Ni3Nb (Pmmn), ε_biax = +1.6% in the (010) plane | MS-PBEl | mean atomic volume 12.3 A^3/atom; vs experiment: unstrained Ni3Nb (Pmmn): volume 12.32 Å³/atom (diffraction)
SnCa4As (P4/mmm) | DFT (PBEsol) | elastic stiffness c33 79.37 GPa | elastic stiffness c44 16.34 GPa | direction-averaged Drude plasma frequency 2.356 eV | intraband plasma energy for polarisation parallel to the basal plane 2.213 eV | Drude plasma energy ħω_p along the c axis 2.618 eV | directionally averaged resistivity–mean free path product 32.85 10⁻¹⁶ Ω m²